{"compound": "ordered Cs0.5Rb0.5CaP", "space_group": "P4mm", "method": "TPSS", "volume [Å^3/atom]": 34.5}
{"compound": "Ni2RuRe3O11F", "space_group": "Cm", "method": "r²SCAN", "volume [Å^3/atom]": 10.4}
{"compound": "Li3AgAu2At6", "space_group": "P31m", "method": "HSE06", "volume [Å^3/atom]": 37.1}
{"compound": "PuAu2Zn3", "space_group": "P6/mmm", "method": "r²SCAN", "volume [Å^3/atom]": 18.5}
{"compound": "La2Ni3GaGe4", "space_group": "P-4m2", "method": "r²SCAN", "volume [Å^3/atom]": 17.6}
{"compound": "Rb4PtO4", "space_group": "I4/m", "method": "r²SCAN", "volume [Å^3/atom]": 20.7}
{"compound": "CsAlVO(PO4)2·H2O", "space_group": "P2_1/c", "method": "r2SCAN+U", "volume [Å^3/atom]": 13.0}
{"compound": "Pd2Au", "space_group": "I4/mmm", "method": "r²SCAN", "volume [Å^3/atom]": 15.8}
{"compound": "Sc6NiIr5", "space_group": "Cmmm", "method": "r²SCAN", "volume [Å^3/atom]": 16.4}
{"compound": "YSc2ZrS4", "space_group": "P2/m", "method": "r²SCAN", "volume [Å^3/atom]": 18.5}
{"compound": "ordered Ba0.5Ca0.5Ge", "space_group": "Pnma", "method": "r²SCAN", "volume [Å^3/atom]": 29.2}
{"compound": "PuTiF7", "space_group": "P2_1", "method": "r²SCAN", "volume [Å^3/atom]": 15.2}
{"compound": "Ca3YO4", "space_group": "P-31m", "method": "r²SCAN", "volume [Å^3/atom]": 15.8}
{"compound": "Ba12Ag6N", "space_group": "R-3", "method": "r²SCAN", "volume [Å^3/atom]": 43.2}
{"compound": "CrSn12", "space_group": "Im-3", "method": "r²SCAN", "volume [Å^3/atom]": 26.4}
{"compound": "Li3PSe4", "space_group": "I-42m", "method": "PBEsol", "volume [Å^3/atom]": 22.4}
{"compound": "Na6Li6MgO7", "space_group": "R-3", "method": "r2SCAN+rVV10", "volume [Å^3/atom]": 12.7}
{"compound": "n = 2 Ruddlesden–Popper Sr3Ti2O7", "system": "biaxial ε∥ = -0.75%, (100) plane", "method": "PBEsol", "volume [Å^3/atom]": 12.6, "experiment": "unstrained Sr3Ti2O7 (I4/mmm): volume = 12.92 Å³/atom (diffraction)"}
{"compound": "CsRb2Au3", "space_group": "P4/mmm", "method": "PET-OMat-S (machine-learned potential)", "volume [Å^3/atom]": 38.5}
{"compound": "AgAlSTe", "space_group": "C2", "system": "atomic ordering with C2 symmetry", "method": "SevenNet-l3i5 (machine-learned potential)", "volume [Å^3/atom]": 26.1}
{"compound": "YSc2InN4", "space_group": "Cmmm", "system": "biaxial ε∥ = +1%, (001) plane", "method": "PET-OMAD-S (machine-learned potential)", "volume [Å^3/atom]": 12.5}
{"compound": "Nb3CuRh2", "space_group": "C2/m", "method": "PET-OMat-S (machine-learned potential)", "volume [Å^3/atom]": 15.7}
{"compound": "stannite-type Cu2ZnGeSe4", "method": "r²SCAN", "volume [Å^3/atom]": 21.8, "experiment": "volume = 21.73 Å³/atom (diffraction)"}
{"compound": "PdSn2", "space_group": "Fm-3m", "method": "HSEsol", "volume [Å^3/atom]": 21.9, "experiment": "PdSn2 (I41/acd): volume = 21.37 Å³/atom (diffraction)"}
{"compound": "ordered Rb0.5Li0.5AlCl4", "space_group": "R-3", "method": "r2SCAN+rVV10", "volume [Å^3/atom]": 24.9}
{"compound": "LiPdCd3", "space_group": "Cmcm", "method": "r²SCAN", "volume [Å^3/atom]": 17.9}
{"compound": "Ca2N", "space_group": "R-3m", "method": "revTPSS", "volume [Å^3/atom]": 23.9, "experiment": "volume = 24.02 Å³/atom (298 K, diffraction)"}
{"compound": "Sr5Bi2OSe", "space_group": "P4/mmm", "method": "MACE-MPA-0 (machine-learned potential)", "volume [Å^3/atom]": 32.4}
{"compound": "C16H2Br2F10N4", "space_group": "P-1", "system": "under 2 GPa pressure", "method": "vdW-DF2", "volume [Å^3/atom]": 11.4, "experiment": "C16H2Br2F10N4 (P-1) at ambient pressure: volume = 12.45 Å³/atom (100 K, diffraction)"}
{"compound": "RbCoSbCl6", "space_group": "P312", "method": "r2SCAN+U+rVV10", "volume [Å^3/atom]": 30.4}
{"compound": "ordered Hg0.25Zn0.25Cd0.5S0.25Se0.75", "space_group": "Cm", "method": "SevenNet-0 (machine-learned potential)", "volume [Å^3/atom]": 27.5}
{"compound": "HfPtGe", "space_group": "Pnma", "method": "r²SCAN", "volume [Å^3/atom]": 16.8}